First-principles data

Compound, Symmetry, Case, Functional, Remark, Result, lab value
theta-aluminum oxide, #12, Ga–vacancy defect pair (Ga_Al–Va_O), HSE06, Ga_Al–v_O(+2) has rearranged away from the named sites, "pairing energy (Ga_Al⁰ + Va_O²⁺ → (Ga_Al-Va_O)²⁺, energy cost of separating the pair) 0.03 eV", -
La8Sb4Te3, C2/m, -, r2SCAN+rVV10, -, calculated VBM–CBM gap 0.00 eV, -
tetragonal silver aluminium selenide (AgAlSe2), #115, -3% biaxial strain in the (001) plane, GGA-PBEsol, -, atomic volume 23.5 Å3/atom, unstrained AgAlSe2 (I-42d): volume 23.83 Å³/atom (diffraction)
trirutile Al2TeO6, -, free carriers (electrons), r2SCAN + SOC, -, thermopower at 900 K for a doping level of 1e+18 cm⁻³ -540 μV K⁻¹; thermopower at 900 K for a doping level of 1e+19 cm⁻³ -344 μV K⁻¹; thermopower at 900 K for a doping level of 1e+20 cm⁻³ -163 μV K⁻¹; thermopower at 900 K for a doping level of 1e+21 cm⁻³ -63 μV K⁻¹, -
monoclinic calcium tartrate (C4H4CaO6), #15, vacant Ca site, HSE06, further charges may be stable, (2-/0) level relative to the valence band maximum 3.03 eV; (2-/0) level's depth below the conduction band minimum 3.28 eV, -
monoclinic Zn2MgSe3, #9, -, r²SCAN, -, mean energy of the longitudinal polar phonons 33 meV, -
triclinic Al2Os3Si3, #2, -, HSE06, -, calculated VBM–CBM gap 1.13 eV, -
Ag2ZnIn2S5, Cm, -, r²SCAN, without LO-TO splitting, ω_max(Γ) 350 1/cm, -
CoZn2Si, P63/mmc, -, r²SCAN, -, electric field gradient V_zz at Co -1.00 ×10²¹ V/m²; Co-site field-gradient asymmetry parameter 0.00; magnitude of the Co quadrupole coupling constant 10.2 MHz; highest Co NQR frequency 2.18 MHz; electric field gradient V_zz at Zn -1.32 ×10²¹ V/m²; Zn-site field-gradient asymmetry parameter 0.00, -
L12 Au3Ni, #221, -, PET-OMat-S (machine-learned potential), -, total energy with respect to the P4/mmm structure 41.53 meV atom⁻¹, -
hexagonal NiCa6Sb2, #189, -, r2SCAN+rVV10, -, B/G 1.58; longitudinal sound velocity 4.58 km s⁻¹; transverse elastic wave velocity v_t 2.68 km s⁻¹; mean sound speed 2.97 km s⁻¹; Debye characteristic temperature 287 K; minimum lattice thermal conductivity 0.58 W/m-K, -
Magnéli phase Ti6O11, P-1, "Bi substituting for Ti (site 5 of 6), 1 in 12", r2SCAN+D3(BJ), doubtful: it includes the strain energy of another functional's geometry, ΔE_sub 5.93 eV, -
monoclinic LaPbLiSe3, #11, -, r2SCAN+rVV10, -, atomic volume 27.1 Å3/atom, -
monoclinic CuNa2KF6, #14, -, r²SCAN, -, formation energy -2.52 eV atom⁻¹, -
cubic TiN(100) contact to cubic Rb2Te(111), -, -, r2SCAN+rVV10 with HSE06 band edges, this method failed a lab check: a barrier's change between two metals on one substrate, Schottky barrier height for electrons 0.391 eV; Schottky barrier height for holes 2.13 eV, -
cubic Rh3IrTi4Sb4, #215, -, PET-OMAD-S (machine-learned potential), -, polycrystalline shear wave velocity 2.376 km s⁻¹; Debye temperature from elastic wave velocities 299.0 K, -